Calculated properties

rhombohedral Al₂O₃(011̄2)/rhombohedral CdCN₂(011̄2) heterojunction
functional: r2SCAN+rVV10 with HSE06 band edges
Ev(film) - Ev(substrate): -1.58 eV
Ec(film) - Ec(substrate): 3.02 eV

Hg₂K [Imma, No. 74]
functional: DFT (r2SCAN)
R(450 nm): 34 %
R(550 nm): 22 %
R(633 nm): 32 %
R(650 nm): 36 %

MnFe14Zn [Cmmm]
functional: DFT (r2SCAN)
site-resolved magnetic moment (Mn): 3.30 Bohr magnetons
site-resolved magnetic moment (Zn): -0.10 Bohr magnetons

RhZrP [Pnma, No. 62]
functional: r2SCAN + SOC
remark: The undoped crystal's own electrons and holes change the coefficient by 10 μV/K or more up to 10²¹ per cm³ at 300 K, up to 10²¹ at 600 K and up to 10²¹ at 900 K, and the second set's often at heavier doping and lower temperature too. Those values, of which some even have their sign reversed, hang on the overlap, and on giving electrons and holes the same relaxation time. r2SCAN can close a real gap. HSE06 gives these bands no gap
intrinsic conductivity per unit relaxation time (σ/τ) at T = 300 K: 18 ×10¹⁸ per Ω m s
intrinsic conductivity per unit relaxation time (σ/τ) at T = 600 K: 26 ×10¹⁸ per Ω m s
intrinsic conductivity per unit relaxation time (σ/τ) at T = 900 K: 34 ×10¹⁸ per Ω m s

M-type TaLuO₄ [C2/c, No. 15], -0.8% biaxial strain in the (001) plane
functional: r2SCAN+SOC
atomic volume: 11.7 Å^3/atom
experiment: unstrained TaLuO4 (P2/c): volume 11.92 Å³/atom (diffraction)

Ga₂Hf₄BC [R3m, No. 160], 1 + 1 superlattice
functional: DFT (PBEsol)
calculated VBM–CBM gap: 0.00 eV

TiPr₃Sb₅ [P6₃/mcm, No. 193]
functional: r2SCAN+rVV10
elastic constant C11: 120 GPa
elastic constant C12: 51.1 GPa
elastic constant C13: 36.8 GPa
elastic constant C33: 129 GPa
elastic constant C44: 34.2 GPa

amorphous Ge₂₁As₂₉Se₅₀ (at.%)
functional: r2SCAN with HSE06's shift
remark: a learned potential made the glass
refractive index at a wavelength of 1550 nm: 2.836

ZnPd₅P(113) surface [P4/mmm, No. 123]
functional: DFT (r2SCAN)
E_surf: 1.50 J m-2

PtY₂BaO₅(001) surface [P4/mbm, No. 127], a half-occupied layer of O termination above BaPt, from the bulk band edges
functional: hybrid DFT (HSE06)
surface ionisation energy: 5.29 eV

Rb2NaLuBr6 [Fm-3m]
functional: r2SCAN+rVV10
atomic volume: 33.6 Å^3/atom

Ni₁₂Ho₂P₇ [P6̄, No. 174]
functional: DFT (r2SCAN)
N(EF): 0.47 per eV per atom